Ta5Nb5Si6 (No. 8) by DFT-r2SCAN → G-modulus 118 GPa, E-modulus 298 GPa, negative ratio of transverse to axial strain 0.27, mass density 10 g/cm³, incompressibility K 211 GPa, universal anisotropy 0.17
ZrSnS4 (C2/m) by r²SCAN+rVV10 → G-modulus 21.0 GPa, E-modulus 52.3 GPa, negative ratio of transverse to axial strain 0.25, mass density 4.04 g/cm³, incompressibility K 26.2 GPa, universal anisotropy 4.7
HfV2C (No. 139) by DFT-r2SCAN → G-modulus 116 GPa, E-modulus 287 GPa
ilmenite-type LiAsO3 by DFT-r2SCAN → G-modulus 53 GPa, E-modulus 137 GPa
AgInTeSe (No. 9) by r²SCAN+rVV10 → G-modulus 13 GPa, E-modulus 36 GPa
Ba3Er4O9 (No. 155) by DFT-r2SCAN → G-modulus 55.7 GPa, E-modulus 144 GPa, negative ratio of transverse to axial strain 0.29, mass density 7.68 g/cm³, incompressibility K 117 GPa, universal anisotropy 0.35
Mn2ZrF8 (No. 82) by r²SCAN+U → G-modulus 36.9 GPa, E-modulus 97.3 GPa, negative ratio of transverse to axial strain 0.32, mass density 4.32 g/cm³, incompressibility K 88.4 GPa, universal anisotropy 0.43
CaCoO3 (No. 2) by r²SCAN+U → G-modulus 43.8 GPa, E-modulus 112 GPa, negative ratio of transverse to axial strain 0.27, mass density 4.31 g/cm³, incompressibility K 64.6 GPa, universal anisotropy 3.0
SrNiCuZn (No. 160) by DFT-r2SCAN → G-modulus 27.6 GPa, E-modulus 72.3 GPa, negative ratio of transverse to axial strain 0.31, mass density 5.75 g/cm³, incompressibility K 60.4 GPa, universal anisotropy 2.1
CaYCuSi3 (No. 69) by DFT-r2SCAN → G-modulus 66.1 GPa, E-modulus 159 GPa, negative ratio of transverse to axial strain 0.20, mass density 3.97 g/cm³, incompressibility K 85.1 GPa, universal anisotropy 0.26
Mn2Fe3Ga3 (No. 8) by DFT-r2SCAN → G-modulus 46 GPa, E-modulus 123 GPa
Zr2VAuN (P4/mmm) by DFT-r2SCAN → G-modulus 97.0 GPa, E-modulus 246 GPa, negative ratio of transverse to axial strain 0.27, mass density 9.21 g/cm³, incompressibility K 174 GPa, universal anisotropy 0.18
C24H30O18P6Tb2 (No. 2) by r²SCAN+rVV10 → G-modulus 9.1 GPa, E-modulus 23.5 GPa, negative ratio of transverse to axial strain 0.29, mass density 2.25 g/cm³, incompressibility K 17.4 GPa, universal anisotropy 2.4
Sc5InGa2 (No. 140) by DFT-r2SCAN → G-modulus 49.5 GPa, E-modulus 121 GPa, negative ratio of transverse to axial strain 0.22, mass density 4.54 g/cm³, incompressibility K 72.0 GPa, universal anisotropy 0.60
Co3(AsO4)2·8H2O (No. 12) by r²SCAN+U+rVV10 → G-modulus 28 GPa, E-modulus 71 GPa
Ti2AlN (R-3m) by DFT-r2SCAN → G-modulus 109 GPa, E-modulus 267 GPa, negative ratio of transverse to axial strain 0.23, mass density 4.31 g/cm³, incompressibility K 163 GPa, universal anisotropy 0.60; vs measured: Ti2AlN (211 MAX phase, P63/mmc): Young's modulus 285 GPa; Ti2AlN (MAX 211): bulk modulus 169 GPa (anvil cell compression); Ti2AlN (MAX phase, hexagonal, P63/mmc): Poisson's ratio 0.18; Ti2AlN (P63/mmc): shear modulus 120 GPa (speed of sound), density 4.31 g/cm³ (ceramic)